First-principles data

At the PBE level, Al3 Ni1 Pt1 Rh1 [P4mm] shows an average DOS within approximately ±0.2 eV of the Fermi level of 0.369 states/eV per atom.
At the HSE06 level, Al1 Bi1 O3 [Cm] shows a calculated Eg^dir of 3.67 eV.
At the r2SCAN+rVV10 level, Cs2SF6 [R3m] shows a ΔEf of -2.30 eV atom⁻¹.
According to MACE-MPA-0 (machine-learned potential), RbK3Hg2O4 [Amm2] has a K0 of 30 GPa.
At the r2SCAN+rVV10 level, Ag1 B1 I4 [Aea2] shows a theoretical density of 4.87 g/cm³ and an atomisation energy per atom of 2.64 eV atom⁻¹.
According to GFN1-xTB (tight binding), Co4Ni4Si3Ge [Pm] (+1% uniaxial strain along [010]) has an elastic strain energy of 0.163 meV/atom and a uniaxial stress (tension positive) of 0.470 GPa.
At the PBEsol level, tantalum(III) nitride [P6₃/mmc] shows an average DOS within approximately ±0.2 eV of the Fermi level of 0.252 states/eV per atom, an intraband plasma frequency ωp (isotropic average) of 4.851 eV, an intraband plasma energy for polarisation parallel to the basal plane of 5.021 eV, a ħω_p,c of 4.490 eV, an orientation-averaged ρλ product of 15.43 10⁻¹⁶ Ω m² and an in-plane ρ0 × λ (⊥ c) of 14.94 10⁻¹⁶ Ω m².
According to PBEsol, HfTi2N3 [I4/mmm] has a theoretical density of 8.633 g/cm³, an average distance from each atom to its closest neighbor of 2.087 angstrom, a lattice parameter a of 3.060 angstrom, a unit-cell parameter c of 12.99 angstrom and a ⟨dNN⟩ (Hf site, 6-fold coordination) of 2.171 angstrom.
According to r2SCAN+U, SrNiO2 [Cmcm] has a cell volume per atom of 13.8 Å3/atom. Measurements on it find a volume of 14.34 Å³/atom (diffraction).
According to PBEsol, Ge2 Pb1 Si1 [R3m] (uniaxial strain ε = +2.4% along [0001]) has a calculated bandgap of 0.00 eV.
At the r2SCAN level, manganese germanium nitride [I-42d] shows a calculated bandgap of 1.51 eV. When MnGeN2 (Pna21) is measured, the band gap is 2.5 eV (powder, diffuse reflectance).
According to r2SCAN, at 0 K, by one route, Li1 O5 Si1 U1 [Cc] has a Psp of 8.1 μC/cm2.
According to PBE, Ca3NSb [Pm-3m] (+3.6% uniaxial strain along [001], other dimensions held) has an elastic strain energy of 10.25 meV/atom and a uniaxial stress (tension positive) of 3.776 GPa.
According to r2SCAN, PbTa2O6 [C2/c] has a calculated bandgap of 3.68 eV.
According to r2SCAN, Ni1 O8 Sb2 Tl1 [Immm] has a theoretical density of 7.31 g/cm³ and an atomisation energy per atom of 4.10 eV atom⁻¹.
At the r2SCAN level, K1 O2 Tb1 [R-3m] shows a ΔEf of -3.02 eV atom⁻¹.